{"formula": "BaLi2Si (Pmmn, 8 atoms per cell, diffraction)", "source": "experimental", "conventional cell volume": "200 Å³, or 25.00 Å³ per atom"}
{"formula": "UAsSe (PbFCl type, P4/nmm, Z = 2, X-ray diffraction)", "source": "experimental", "conventional cell volume": "132.7 Å³, or 22.11 Å³ per atom"}
{"formula": "Sr4Al6SO16 (I-43m, 54 atoms per cell, diffraction)", "source": "experimental", "conventional cell volume": "830.6 Å³, or 15.38 Å³ per atom"}
{"formula": "MnSe (NaCl type, Fm-3m, 8 atoms per cell)", "source": "experimental", "conventional cell volume": "161.7 Å³, or 20.21 Å³ per atom"}
{"formula": "Ba2NdSbO6 (Fm-3m, Z = 4, diffraction)", "source": "experimental", "conventional cell volume": "623.7 Å³, or 15.59 Å³ per atom"}
{"formula": "LiYO2 (tetragonal, α-LiFeO2 type, I41/amd, Z = 4, X-ray diffraction)", "source": "experimental", "conventional cell volume": "204 Å³, or 12.75 Å³ per atom"}
{"formula": "Ni2MnIn (L2_1, Fm-3m, 16 atoms per cell, X-ray diffraction)", "source": "experimental", "conventional cell volume": "223.8 Å³, or 13.98 Å³ per atom"}
{"formula": "LaZn5 (P6/mmm, Z = 1, single crystal, 296 K, single-crystal X-ray diffraction)", "source": "experimental", "conventional cell volume": "110.1 Å³, or 18.36 Å³ per atom"}
{"formula": "C9H11NO3 (P1, Z = 1, 173 K, diffraction)", "source": "experimental", "conventional cell volume": "223.6 Å³, or 9.32 Å³ per atom"}
{"formula": "BaAsH3O5 (Pbca, 80 atoms per cell, diffraction)", "source": "experimental", "conventional cell volume": "995.9 Å³, or 12.45 Å³ per atom"}
{"formula": "Sm2Ru3Ge5 (P4/mnc, 40 atoms per cell, single crystal, 298 K, single-crystal XRD)", "source": "experimental", "conventional cell volume": "696.7 Å³, or 17.42 Å³ per atom"}
{"formula": "Rb2Sr(CrO4)2 (R-3m, hexagonal axes, 39 atoms per cell, 298 K, powder X-ray diffraction)", "source": "experimental", "conventional cell volume": "624.8 Å³, or 16.02 Å³ per atom"}